RbTaF6 [R-3]; an optimally tuned hybrid (PBE-based); tuned share of exact exchange at short range 42.3 %; spread of the Wannier function that it's tuned on 0.65 Å²
(100) AlLaO₃ surface [#140], film thickness 8.1 Å; DFT-LDA; surface ionization energy 6.46 eV
MoSi2-type CuHf₂; PET-MAD-S 1.6 (machine-learned potential); volume 18.4 Å³ per atom; vs expt.: volume 18.64 Å³/atom (diffraction)
Bi₅O₄S₂Cl₃ [#107]; HSE; calculated least direct gap 1.31 eV
poyarkovite (Hg₃OCl); r²SCAN; magnetic moment 0.00 μB per atom
SrSe [#225], in the BaSe lattice; GW (G₀W₀@PBE); calculated band gap 3.66 eV; vs expt.: unstrained SrSe (NaCl type, Fm-3m): optical gap 3.73 eV (300 K, absorption edge)
NiLiF₂ [#12]; r2SCAN+U; largest atomic moment 1.01 μB; magnetisation 0.00 T; lead of parallel spins over the best other order -10.6 meV per magnetic atom
ordered TlI₀.₅Br₀.₅ [#166]; r2SCAN+rVV10; density 6.58 g/cm³; energy above competing phases 28 meV/atom; cohesive energy 2.72 eV/atom
(331) Heusler AlHfNi₂ surface [#225], nonmagnetic calculation; r²SCAN; surface energy 2.16 J/m²
CuS₂ [#58]; r²SCAN; volume 16.4 Å³ per atom; vs expt.: CuS2 (P21): volume 15.50 Å³/atom (293 K, diffraction)
Tb7OsPt [Cc]; r²SCAN; density 9.82 g/cm³; energy above competing phases 13 meV/atom; states at Fermi level 0.94 per eV per atom
Mg₂SrAs₂ [#164]; vdW-DF-C09 (remark: doubtful: it includes the strain energy of another functional's geometry); formation energy -1.05 eV per atom
Tl2BaSiS4 [I-42m]; GGA-PBE; formation energy -0.95 eV per atom
Mn₂Zr₃ [#139]; r²SCAN; density 6.44 g/cm³; energy above competing phases 96 meV/atom; cohesive energy 4.71 eV/atom; states at Fermi level 0.84 per eV per atom
InZrRh₂ [#225], nonmagnetic calculation; r²SCAN; volume 16.9 Å³ per atom
CrMnF₄ [#12]; r²SCAN; formation energy -2.79 eV per atom
InScRb₂O₄ [#82]; HSE; calculated least direct gap 4.50 eV
MoLiF₄ [#65]; a learned potential, quasi-harmonic to first order, on a structure that the potential relaxed and DFT didn't; mean linear thermal expansion at 300 K by a learned potential 16.9 10⁻⁶/K; mean Grüneisen parameter at 300 K by a learned potential 0.98; thermal pressure coefficient at 300 K by a learned potential 2.86 MPa/K; thermal expansion along a at 300 K by a learned potential 26.0 10⁻⁶/K; thermal expansion along b at 300 K by a learned potential 14.4 10⁻⁶/K; thermal expansion along c at 300 K by a learned potential 10.3 10⁻⁶/K
VNbCN [P3m1]; DFT-LDA; density of states within about 0.2 eV of the Fermi level 0.507 states/eV per atom; mean Fermi velocity 3.680 10⁵ m/s
IrMgGe [#62], element: Ge; a learned potential, harmonic, on a structure that the potential relaxed and DFT didn't; lowest optical phonon at Γ (negative if imaginary) by a learned potential 70 cm⁻¹; highest phonon at Γ without the LO shift by a learned potential 296 cm⁻¹; lowest phonon among the waves that double the cell (negative if imaginary) by a learned potential 38 cm⁻¹; most imaginary phonon (negative, or 0 if there is none) by a learned potential 0 cm⁻¹; top of the phonon spectrum by a learned potential 314 cm⁻¹; mean phonon frequency by a learned potential 180 cm⁻¹
CoYC [#131]; r²SCAN; volume 15.3 Å³ per atom
La₂TeI₂ [#166], two-dimensional (2D) nanosheet, 1 layer thick; PBE+D3(BJ); cleavage energy 0.26 J/m²
AlB2-type ZrB₂ [#191]; r²SCAN; lattice constant a 3.168 Å; lattice constant c 3.551 Å; density 6.071 g/cm³; mean distance to the nearest neighbour 2.069 Å; vs expt.: a = 3.2, c = 3.5 Å (hexagonal), density 6.09 g/cm³ (X-ray density)
LaPCl [#14]; r2SCAN+rVV10; volume 25.9 Å³ per atom